Calculated properties

| compound | symmetry | case | functional | result | observed |
|---|---|---|---|---|---|
| AuAgCuMg | P4/nmm, tetragonal | - | DFT (r2SCAN) | λ at the reflectance dip 420 nm; dip reflectance 37 % | - |
| AgPdSrGe2 | I-4m2, tetragonal | - | DFT (r2SCAN) | bulk elastic modulus 81 GPa | - |
| AuCuSr2O4 | P4/mmm, tetragonal | - | PBEsol+DMFT | maximum PM-phase persistent d-shell moment 0.069 μB; highest instantaneous on-site magnetic moment of the d electrons 0.791 μB; mass enhancement m*/m 1.029 | - |
| Ti5Sn2P2 | Cmce | - | DFT (r2SCAN) | color coordinate L* 75; CIE 1976 a* coordinate 1; CIELAB b* 3; CIELAB chroma C* 3 | - |
| rock-salt SrO | Fm-3m | - | hybrid DFT (HSE06) | formation enthalpy -2.76 eV atom⁻¹ | formation enthalpy -592 kJ/mol, or -3.068 eV/atom (298 K, Kubaschewski thermochemical tables) |
| GaY4N3 | P63/mmc, hexagonal | neutral nitrogen vacancy defect | DFT (r2SCAN) | change in total cell magnetization due to one vacancy 0.00 μB | - |
| KPbBiBr6 | P-31c | - | r2SCAN+rVV10 | m*_DOS (electrons) 0.71 mₑ; effective density of states in the conduction band at 300 K 1.5e+19 cm^-3; energy separation to the next conduction band 0.12 eV; effective mass of a hole (m*h) 5.1 mₑ; mdh* 6.1 mₑ; effective DOS Nv (T = 300 K) 3.8e+20 cm^-3 | - |
| GaTa6Sb | Pm-3, cubic | - | DFT (r2SCAN) | density of electronic states at εF 1.27 per eV per atom | - |
| 2H-tungsten disulfide | P63/mmc, hexagonal | sulfur vacancy defect, in the growth that favours it most | r2SCAN+rVV10 with HSE06 band edges | defect formation energy at mid-gap 1.87 eV | - |
| IrTl2NaF6 | Fm-3m, cubic | - | r2SCAN with spin–orbit coupling | valence-band ΔSO 0.73 eV; SOC-induced valence-band spin splitting 0.00 meV; valence-band spin-splitting constant 0.00 eV Å; conduction-electron spin splitting 0.00 meV; spin-splitting parameter α of the conduction band 0.00 eV Å | - |
| EuNaSiO4 | Pnma, orthorhombic | - | DFT (r2SCAN) | onset of opposite-spin states below the top of the valence band 0.55 eV; opposite-spin conduction band edge above the CBM 3.77 eV | - |
| C16H12I2 | R-3m, rhombohedral | - | r2SCAN+rVV10 | 2p orbital population per C atom (occupied states) 3.0; 1s orbital population per H atom (occupied states) 0.7; centre of gravity of the occupied H 1s states with respect to the top of the valence band -6.02 eV; 5p orbital population per I atom (occupied states) 5.1; centre of gravity of the occupied I 5p states with respect to the top of the valence band -1.15 eV | - |